First-principles data

When Ca2Bi2O5 in P-1, #2 is calculated with r2SCAN+rVV10, the mean atomic volume is 16.2 Å³/atom.
We ran DFT-r2SCAN on Ca2Ni4Ge3As in P4mm, #99 and found that its mean atomic volume is 16.3 Å³/atom.
We ran r2SCAN+rVV10 on Ga2Ge3Bi5 in P21/m, #11 and found that its mean atomic volume is 29.7 Å³/atom.
We ran DFT-r2SCAN on LaPd2In2 in I4/mmm, #139 and found that its mean atomic volume is 22.8 Å³/atom.
When MgNbCo2 in P4/mmm, #123 is calculated with DFT-r2SCAN, the mean atomic volume is 14.7 Å³/atom.
We ran DFT-r2SCAN on Tl2Ni3S4 in Fmmm, #69 and found that its mean atomic volume is 20.8 Å³/atom.
When tetragonal KN3 in I4/mcm, #140 is calculated with r2SCAN+D4, the mean atomic volume is 16.1 Å³/atom. As measured, it has a volume of 16.62 Å³/atom (diffraction).
We ran SevenNet-l3i5 (machine-learned potential) on MgHgZnCdTe4 in Cm, #8 (-1% biaxial strain in the (010) plane) and found that its mean atomic volume is 34.1 Å³/atom.
When CoTe2 in Pa-3 is calculated with r2SCAN+rVV10, the mean atomic volume is 21.2 Å³/atom. When CoTe2 (Pnnm) is measured, the volume is 21.60 Å³/atom (diffraction).
We ran DFT-r2SCAN on Nd2InTe in Fm-3m and found that its mean atomic volume is 29.6 Å³/atom.
When MoZn5 in Cmmm is calculated with DFT-r2SCAN, the mean atomic volume is 14.0 Å³/atom.
We ran DFT-r2SCAN on Bi2Si3O9 in P63/m, #176 (at 6 GPa) and found that its mean atomic volume is 12.8 Å³/atom.
We ran DFT-r2SCAN on Na4CdGe2Se6 in C2, #5 and found that its mean atomic volume is 24.8 Å³/atom.
We ran PET-OMAD-S (machine-learned potential) on W4Cu in I4/m, #87 and found that its mean atomic volume is 15.1 Å³/atom.
We ran GFN1-xTB (tight binding) on InAl2P3 in C2/m, #12 (at 0.5 GPa) and found that its mean atomic volume is 23.6 Å³/atom.
We ran DFT-r2SCAN on Ni9CuSb2 in P4/mmm, #123 and found that its mean atomic volume is 12.0 Å³/atom.
We ran r2SCAN+SOC on RhPd2In3 in P4/mmm and found that its mean atomic volume is 17.1 Å³/atom.
When a random solid solution of Ge0.933Cr0.067Te in R3m, #160 is calculated with r2SCAN+rVV10, the mean atomic volume is 26.6 Å³/atom.
When Mo2CrRuN4 in P-3m1, #164 (P-3m1 order with 9% unlike pairs) is calculated with PET-OMat-S (machine-learned potential), the mean atomic volume is 9.8 Å³/atom.
When tetragonal scheelite BiVO4 (-0.8% biaxial strain in the (001) plane) is calculated with r2SCAN+SOC, the mean atomic volume is 12.6 Å³/atom. Measurements on unstrained BiVO4 (Pbcn) find a volume of 13.51 Å³/atom (diffraction).
When D022 TaAl3 in I4/mmm is calculated with PET-OMAD-S (machine-learned potential), the mean atomic volume is 15.6 Å³/atom. When TaAl3 (I4/mmm) is measured, the volume is 15.75 Å³/atom (293 K, diffraction).
When LaAgOTe in P4/nmm, #129 is calculated with DFT-r2SCAN, the mean atomic volume is 22.4 Å³/atom.
When YRhZnSi2 in I-4m2, #119 is calculated with DFT-r2SCAN, the mean atomic volume is 16.4 Å³/atom.
We ran DFT-r2SCAN on Cu4TiSe4 in I-42m, #121 and found that its mean atomic volume is 19.7 Å³/atom.